| formula | symmetry | case | method | remark | result | experiment |
|---|---|---|---|---|---|---|
| tetragonal HfZrTiAg | P4mm | - | r²SCAN | - | ε_2 at 3 eV excluding the intraband (Drude) term 12; ε_2 at 5 eV excluding the intraband (Drude) term 7.4 | - |
| orthorhombic KCuUSe3 | Cmcm | - | r2SCAN+rVV10 | - | volumetric mass density 6.14 g/cm³; energy relative to competing phases -50 meV per atom; cohesive energy 4.51 eV atom⁻¹ | - |
| InGaP (In content 62.5%)–AlAs heterointerface (substrate: GaAs(110)) | - | - | HSE06 + spin-orbit coupling | - | band offset CBM(AlAs) − CBM(In0.625Ga0.375P) 0.0533 eV; band offset VBM(In0.625Ga0.375P) − VBM(AlAs) 0.155 eV; calculated band gap E_g of In0.625Ga0.375P 1.76 eV; calculated band gap E_g of AlAs 1.97 eV | - |
| cubic Cs3AgBr4 | Pm-3m | - | PET-OMAD-S (machine-learned potential) | - | volume per atom 41.0 Å3/atom | - |
| In5Al3As4Sb4 | R3m | - | LDA | doubtful: it includes the strain energy of another functional's geometry | formation enthalpy -0.18 eV atom⁻¹ | - |
| rhombohedral CdCN2 | R-3m | - | HSE | - | calculated smallest valence-to-conduction band separation at the same k-point 3.70 eV; calculated band gap including spin-orbit coupling 3.63 eV | - |
| orthorhombic PrRuSn | Pnma | - | r²SCAN | - | Pr-5d N(E_F) per eV per Pr atom 0.49; Ru-4d N(E_F) per eV per Ru atom 0.71; Sn-5s N(E_F) per eV per Sn atom 0.018; Sn-5p N(E_F) per eV per Sn atom 0.39 | - |
| cubic BiPtS | P213 | - | r²SCAN | - | elastic modulus c11 162 GPa; elastic modulus c12 75.8 GPa; elastic modulus c44 31.9 GPa | - |
| Mn2PtS6 | C2/m | - | r2SCAN+rVV10 | - | rms vibrational amplitude of manganese along a single axis at T = 298 K 0.085 Å; rms vibrational amplitude of platinum along a single axis at T = 298 K 0.075 Å; rms vibrational amplitude of sulfur along a single axis at T = 298 K 0.088 Å | - |
| Pt3Sn (111)/lithium niobate-structured LiTaO3 (10−10) interface | - | - | r2SCAN+rVV10 | - | separation between the metal and substrate slabs 2.04 Å | - |
| tetragonal TiVMnN | I4mm | - | r²SCAN | - | unscreened intraband plasma energy 3.55 eV; minimum unscreened plasma energy over polarizations 2.44 eV; position of the lowest plasmon resonance 11.95 eV; solar absorptivity of the opaque material 47 %; visible light transmission (VLT) through a 10 nm film 22 %; spectral extent of optical hyperbolicity 0.03 eV | - |
| monoclinic Sr2YAg5S6 | C2/m | F at the S position, site 4i at 0.4 0 0.27, in the growth that favours it most | r2SCAN with HSE06 band edges | - | formation energy with the Fermi level at midgap 1.42 eV | - |
| rhombohedral Rb2Na2HgAs2 | R-3m | - | HSE | - | calculated smallest valence-to-conduction band separation at the same k-point 1.23 eV; calculated band gap including spin-orbit coupling 1.14 eV; calculated minimum direct band gap with spin-orbit coupling 1.14 eV | - |
| AlF3 (10-14) (R-3c)/Na4OI2 (001) (I4/mmm) | - | - | r2SCAN+rVV10 with HSE06 band edges | - | band offset VBM(AlF3) − VBM(Na4OI2) -7.18 eV; band offset CBM(AlF3) − CBM(Na4OI2) -0.16 eV | - |
| PdNi7Ge4 | P-3m1 | - | SevenNet-0 (machine-learned potential) | - | volume per atom 12.4 Å3/atom | - |
| Sr2AuTe | Cmcm | - | r2SCAN+rVV10 | - | ε_2 at 0.5 eV excluding the intraband (Drude) term 4.6; ε_2 at 0.75 eV excluding the intraband (Drude) term 3.0; ε_2 at 1 eV excluding the intraband (Drude) term 2.8; ε_2 at 1.25 eV excluding the intraband (Drude) term 2.3; ε_2 at 1.5 eV excluding the intraband (Drude) term 1.5; ε_2 at 2 eV excluding the intraband (Drude) term 2.2 | - |
| Bi2Te2Se (0001) (R-3m) with a MgB4 (100) (Pnma) overlayer | - | - | r2SCAN+rVV10 | - | ideal work of separation 0.40 J/m^2; smallest cross-interface atomic separation 2.73 Å | - |
| NaZr6Ni3As7 | P-6m2 | (0001) surface, no spin | r²SCAN | - | specific surface energy 0.54 J/m^2 | - |
| tetragonal PbZrO4 | I41/a | p-type transport | HSE06 + spin-orbit coupling | - | thermoelectric power (TEP) at 900 K with doping of 1e+18 per cubic centimetre 841 uV/K; thermoelectric power (TEP) at 900 K with doping of 1e+19 per cubic centimetre 643 uV/K; thermoelectric power (TEP) at 900 K with doping of 1e+20 per cubic centimetre 446 uV/K; thermoelectric power (TEP) at 900 K with doping of 1e+21 per cubic centimetre 261 uV/K | - |
| tetragonal W2Fe8Si5 | P42/mnm | - | r²SCAN | - | magnetic moment per atom 1.25 Bohr magnetons per atom | - |
| cubic Rb3KF4 | Pm-3m | - | r²SCAN | - | electron density-of-states effective mass 0.50 m₀; effective density of states in the conduction band at 300 K 8.8e+18 cm^-3; spacing of the two lowest CBs 1.56 eV; hole effective mass 3.3 m₀; DOS effective mass m*_DOS (holes) 17 m₀; N_v at 300 K 1.8e+21 cm^-3 | - |
| Zr2CrCo3 | R-3m | - | r2SCAN + spin-orbit coupling | - | magnetic anisotropy constant K 1.32 MJ/m³; magnetocrystalline anisotropy (MCA) 0.18 meV per magnetic atom; magnetic anisotropy field H_K 5.0 T; dimensionless magnetic hardness (κ) 1.93; theoretical maximum energy product 89 kJ/m³; μ₀M_spin 0.67 T | - |
| a-Si37.7O36.1N26.2 | - | - | r2SCAN+rVV10 | a learned potential made the glass; the cells have voids | harmonic phonon specific heat at 100 K 0.210 J/(g K); harmonic phonon specific heat at 150 K 0.361 J/(g K); harmonic phonon specific heat at 200 K 0.495 J/(g K); harmonic phonon specific heat at 250 K 0.612 J/(g K); harmonic phonon specific heat at 300 K 0.711 J/(g K); harmonic phonon specific heat at 400 K 0.861 J/(g K) | - |
| orthorhombic CoNi2P | Pnma | - | r2SCAN+rVV10 | - | volumetric mass density 7.91 g/cm³; energy relative to competing phases 93 meV per atom; cohesive energy 4.92 eV atom⁻¹; density of states at the Fermi energy 0.38 per eV per atom | - |
| Pd7Ag2 | - | (10-11) slab, about 11 Å thick ({311} on the underlying cubic axes) | GGA-PBEsol | - | work function 4.95 eV | - |
| trigonal Li3PrSb2 | P-3m1 | conduction electrons | HSE | - | thermoelectric power (TEP) at 600 K with doping of 1e+18 per cubic centimetre -24 uV/K; thermoelectric power (TEP) at 600 K with doping of 1e+19 per cubic centimetre -96 uV/K; thermoelectric power (TEP) at 600 K with doping of 1e+20 per cubic centimetre -165 uV/K; thermoelectric power (TEP) at 600 K with doping of 1e+21 per cubic centimetre -69 uV/K | - |
| tetragonal CsCuC2 | P42/mmc | +1.5% uniaxial strain along [110] | r2SCAN+D3(BJ) | without LO-TO splitting | highest-frequency Γ mode without LO–TO splitting 1988 cm-1 | unstrained CsCuC2 (P42/mmc): highest zone-centre phonon = 1945 cm⁻¹ (powder, Raman) |
| MgZnO2 | P3m1 | Li on Mg's site | r2SCAN with HSE06 band edges | further charges may be stable | number of unpaired electrons in the 0 charge state 1; number of unpaired electrons in the -1 charge state 0.00 | - |
| SnBrCl | Pnma | (100) surface, ending in Cl over Sn, from the bulk band edges | HSE | - | conduction band minimum below the vacuum level 3.07 eV | - |
| monoclinic SrGeO3 | P21/c | - | r²SCAN | - | electronic part of the relative permittivity at the r²SCAN level 3.08 | - |
| triclinic CaCuP2O7 | P-1 | - | r²SCAN | - | E above hull 12 meV per atom; cohesive energy 5.37 eV atom⁻¹; volumetric mass density 3.62 g/cm³ | - |
| orthorhombic K3Cu2O4 | Cmcm | - | r2SCAN shifted to the HSE06 gap | - | calculated E_onset − E_g 0.05 eV; lowest photon energy with direct absorption coefficient α_dir ≥ 10 μm⁻¹ 3.30 eV; α_dir(589 nm) 0.00 per μm; ideal solar cell efficiency η (thickness L = 0.5 μm, direct absorption) 12.6 % | - |